DFT results

When ordered SrMgSi$_{0.5}$Ge$_{0.5}$ [P4mm] is calculated with GGA-PBEsol, the theoretical band gap is 0.00 eV. When GaAu$_2$ [P6$_3$/mmc] is calculated with HSE06, the theoretical band gap is 0.00 eV. When cobalt phosphosulfide [Pmn2$_1$] ([100] axis strained uniaxially by -2%) is calculated with PBEsol+DMFT, the theoretical band gap is 0.00 eV. When unstrained CoPS (pyrite-type derivative, tetragonal) is measured, the band gap is 0.4 eV (298 K). When WMnSr$_2$O$_6$ [P2$_1$/c] is calculated with HSE06, the theoretical band gap is 3.16 eV. We ran r2SCAN+rVV10 on MoBi$_{23}$As$_8$Se$_{24}$ [Cm] and found that its theoretical band gap is 0.26 eV. We ran HSE06 on gamma-tellurium dioxide and found that its theoretical band gap is 4.25 eV. In experiments on TeO2 (P41212), the band gap is 3.58 eV (powder, 295 K, diffuse reflectance). When Cd$_3$AuRh$_4$ [P4/mmm] (lattice parameters set to Rh$_4$AuIn$_3$ values) is calculated with vdW-DF-cx, the theoretical band gap is 0.00 eV. We ran HSE06 on Sn$_3$PbBr$_8$ [R$\bar{3}$m] and found that its theoretical band gap is 2.72 eV. When CoSb$_2$F$_8$ [C2/m] is calculated with HSE06, the theoretical band gap is 4.56 eV. When In$_4$MnAgS$_8$ [R3m] is calculated with r²SCAN, the theoretical band gap is 0.00 eV. We ran r²SCAN on RbTiTe2 [C2/m] and found that its theoretical band gap is 0.90 eV. When ScKH$_2$As$_2$O$_8$ [C2/c] is calculated with HSE06, the theoretical band gap is 6.15 eV. When URbCs$_2$Br$_8$ [P2/m] is calculated with HSE06, the theoretical band gap is 1.21 eV. We ran r²SCAN on Hf2TiNbAl2 [P-4m2] and found that its theoretical band gap is 0.00 eV. When SnAl$_4$In$_3$Ba$_2$ [P$\bar{4}$m2] is calculated with r²SCAN, the theoretical band gap is 0.00 eV. We ran r²SCAN on CoMnYSi$_2$ [I$\bar{4}$m2] and found that its theoretical band gap is 0.00 eV.